orthorhombic PmRu2CP (space group Cmcm, No. 63)
functional: PBEsol, at 300 K with vibrations
V(300 K) from PBEsol including phonons: 14.83 A^3/atom

La2Al3Ge4 (space group Cmce)
functional: PBEsol, at 300 K with vibrations
V(300 K) from PBEsol including phonons: 20.54 A^3/atom

cubic Ni3Al7 (space group Im-3m, No. 229)
functional: PBEsol, at 300 K with vibrations
V(300 K) from PBEsol including phonons: 14.54 A^3/atom

tetragonal GaSn8Ge (space group I-4, No. 82)
functional: PBEsol, at 300 K with vibrations
V(300 K) from PBEsol including phonons: 32.39 A^3/atom

tetragonal TbPd2PtSi (space group P4mm, No. 99)
functional: PBEsol, at 300 K with vibrations
V(300 K) from PBEsol including phonons: 17.51 A^3/atom

Cu6P2S (space group I4/mmm)
functional: PBEsol, at 300 K with vibrations
V(300 K) from PBEsol including phonons: 13.67 A^3/atom

hexagonal Ca3Au3SnAs2 (space group P-62m, No. 189)
functional: PBEsol, at 300 K with vibrations
V(300 K) from PBEsol including phonons: 21.68 A^3/atom

RhTe2 (space group Pnnm)
functional: PBEsol, at 300 K with vibrations
V(300 K) from PBEsol including phonons: 23.59 A^3/atom
lab value: RhTe2 (Pa-3): volume 22.27 Å³/atom (diffraction)

rhombohedral LaCo6Ni6B6 (space group R-3m, No. 166)
functional: PBEsol, at 300 K with vibrations
V(300 K) from PBEsol including phonons: 9.92 A^3/atom

tetragonal LaIr2Ge2 (space group P4/nmm, No. 129)
functional: PBEsol, at 300 K with vibrations
V(300 K) from PBEsol including phonons: 18.50 A^3/atom

rhombohedral Yb2RhCu3 (space group R-3m, No. 166)
functional: PBEsol, at 300 K with vibrations
V(300 K) from PBEsol including phonons: 16.15 A^3/atom

BaNb2O6 (space group Pbam)
functional: PBEsol, at 300 K with vibrations
V(300 K) from PBEsol including phonons: 13.81 A^3/atom
lab value: BaNb2O6 (P21/c): volume 13.86 Å³/atom (diffraction)

trigonal Hf4Zr4N (space group P-3m1, No. 164)
functional: PBEsol, at 300 K with vibrations
V(300 K) from PBEsol including phonons: 19.97 A^3/atom

hexagonal Hf2Zr3Ir3N (space group P63/mcm, No. 193)
functional: PBEsol, at 300 K with vibrations
V(300 K) from PBEsol including phonons: 16.77 A^3/atom

orthorhombic BaRh3O6 (space group Cmcm, No. 63)
functional: PBEsol, at 300 K with vibrations
V(300 K) from PBEsol including phonons: 14.62 A^3/atom

rock-salt YS
functional: PBEsol, at 300 K with vibrations
V(300 K) from PBEsol including phonons: 20.58 A^3/atom
lab value: volume 20.65 Å³/atom (diffraction)

NdS (space group Fm-3m)
functional: PBEsol, at 300 K with vibrations
V(300 K) from PBEsol including phonons: 23.17 A^3/atom
lab value: volume 23.03 Å³/atom (diffraction)

cubic Ag6CdZn (space group Fm-3m, No. 225)
functional: PBEsol, at 300 K with vibrations
V(300 K) from PBEsol including phonons: 16.97 A^3/atom

AcB2C2 (space group P4/mbm)
functional: PBEsol, at 300 K with vibrations
V(300 K) from PBEsol including phonons: 12.29 A^3/atom